crystal	symmetry	case	method	remark	result	lab value
NiHfGe	F-43m	biaxially strained by -3.6% in the (001) plane	r2SCAN	-	hole effective mass m_h* harmonically averaged over directions 0.465 m0; energy relative to the unstrained structure 44.46 meV atom⁻¹; half-trace of the in-plane stress tensor (compression negative) -12.47 GPa	-
MgCN2	R-3m	+2.4% biaxial strain parallel to (0001), zero out-of-plane strain	PBE	-	hole effective mass m_h* harmonically averaged over directions 1.296 m0; energy relative to the unstrained structure 7.120 meV atom⁻¹; half-trace of the in-plane stress tensor (compression negative) 4.005 GPa	-
B3 AlP	-	under 2 GPa pressure	WC	-	hole effective mass m_h* harmonically averaged over directions 0.351 m0	-
C	Fd-3m	-1% biaxial strain in the (001) plane	GFN1-xTB (tight binding)	-	hole effective mass m_h* harmonically averaged over directions 0.417 m0; energy relative to the unstrained structure 4.262 meV atom⁻¹; half-trace of the in-plane stress tensor (compression negative) -12.44 GPa	unstrained C (diamond, Fd-3m): hole mass 0.75 m_e (300 K, density-of-states)
wurtzite ZnS	-	-2% uniaxial strain parallel to [0001]	PBE	-	hole effective mass m_h* harmonically averaged over directions 0.413 m0; energy relative to the unstrained structure 3.240 meV atom⁻¹; stress along the uniaxial loading direction (positive for tension) -2.369 GPa	unstrained ZnS (P63mc): hole mass 0.49 m_e (in the basal plane, top)
δ-HAlO2	Pmn21	biaxially strained by +1.5% in the (001) plane	PBEsol	-	hole effective mass m_h* harmonically averaged over directions 1.096 m0; Hill-averaged shear modulus G_H 141.2 GPa; Young's modulus (Voigt–Reuss–Hill average) 327.9 GPa; energy relative to the unstrained structure 3.905 meV atom⁻¹; half-trace of the in-plane stress tensor (compression negative) 6.062 GPa	unstrained HAlO2 (Pmn21): shear modulus 145.2 GPa (single crystal, Brillouin scattering)
Cd7S5Se2	R3m	-	PBE	-	hole effective mass m_h* harmonically averaged over directions 0.307 m0	-
CaSrC2O6	Pmc21	biaxially strained by +1.5% in the (001) plane	r2SCAN	doubtful	hole effective mass m_h* harmonically averaged over directions 3.806 m0	-